DFT results

Q: What does r2SCAN with spin–orbit coupling give for C10H10N4 (space group P-1)?
A: The SOC-corrected r2SCAN band gap is 2.53 eV.

Q: What does r2SCAN with HSE06's shift give for amorphous Zr36Ta33Si31 oxide (remark: a learned potential made the glass)?
A: The theoretical Tauc optical gap is 5.059 eV and the refractive index at 633 nm is 1.927.

Task: estimate the PBEsol result for Ga2P3ScZr6 (space group #12).
Answer: B0 102 GPa

Q: What does r2SCAN give for Al5Mn6Ti (space group #71)?
A: The Ti magnetic moment is -1.18 Bohr magnetons.

Task: estimate the r2SCAN result for YbCo2Al8 (space group Pbam).
Answer: distance between the nearest cobalt and aluminum atoms 2.31 Å and distance between the nearest ytterbium and aluminum atoms 3.06 Å

Q: What does r2SCAN give for Mg2NiRuSb2 (space group #72)?
A: The plasma frequency is 2.81 eV, the root-mean-square Fermi velocity is 3.50 ×10⁵ m/s, the product of electrical resistivity ρ and carrier mean free path λ is 23.7 ×10⁻¹⁶ Ω m², the minimum plasma frequency is 2.56 eV, the maximum plasma frequency is 2.94 eV and the figure of merit ρλ along the optimal transport axis is 22.6 ×10⁻¹⁶ Ω m².

Q: What does PET-OMat-S (machine-learned potential) give for a neutral vacancy on the gold sublattice (V_Au) (next to 3 Au, 3 Ge and 8 Sc) in Au3GeSc4 (space group #166) (32-atom cell, from the pure elements)?
A: The formation enthalpy is 1.65 eV.

Q: What does r2SCAN give for CoCrRh2 (space group #139) (remark: metallic, and in good metals electrons carry most of the heat)?
A: The Pugh ratio (K/G) is 1.72, the compressional wave velocity is 5.86 km/s, the transverse elastic wave velocity vt is 3.35 km/s, the mean sound velocity vm is 3.72 km/s, the Debye temperature θD is 470 K and the κph,min is 1.3 W m-1 K-1.

Q: What does r2SCAN give for In3Mg4Pt2 (space group #12)?
A: The electronic density of states N(EF) with SO coupling is 0.25 per eV per atom.

Q: What does r2SCAN give for Sr2Pd3Sn (space group R-3m)?
A: The R(450 nm) is 46 %, the R(550 nm) is 57 %, the R(633 nm) is 62 % and the R(650 nm) is 63 %.

Q: What does HSE06 give for cubic boron phosphide (-0.8% uniaxial strain along [001])?
A: The theoretical bandgap is 1.79 eV.
In the lab, unstrained BP (adamantine, F-43m) shows a band gap of 2.0 eV (300 K).

Task: estimate the r2SCAN+rVV10 result for BaS3Se (space group #11).
Answer: volume per atom 26.7 A^3/atom

Task: estimate the r2SCAN result for wurtzite zinc selenide (space group #186) (-0.5% uniaxial strain along [11-20]) (remark: without LO-TO splitting).
Answer: maximum zone-center phonon frequency (no LO-TO splitting) 214 cm-1
Experimentally, unstrained ZnSe (zincblende, F-43m) has a highest zone-centre phonon of 207 cm⁻¹ (Raman scattering).

Q: What does r2SCAN give for a crystalline Nb3Al electrode on a-HfO2, with 4.5 O/nm² at the interface (remark: a learned potential made the glass; this method failed its lab check)?
A: The effective work function is 3.939 eV.

Q: What does r2SCAN give for Fe2Pd9V (space group #123)?
A: The 3d-projected electron count per V site in the occupied bands is 3.6, the occupied V 3d band centre relative to EF is -1.90 eV, the 3d-projected electron count per Fe site in the occupied bands is 6.3, the occupied Fe 3d band centre relative to EF is -4.13 eV, the 4d-projected electron count per Pd site in the occupied bands is 9.3 and the occupied Pd 4d band centre relative to EF is -2.98 eV.

Task: estimate the r2SCAN result for Al2CoPd (space group #123).
Answer: ε″ (interband, 0.5 eV) 15, ε″ (interband, 0.75 eV) 11, ε″ (interband, 1 eV) 10, ε″ (interband, 1.25 eV) 8.7, ε″ (interband, 1.5 eV) 6.3 and ε″ (interband, 2 eV) 7.1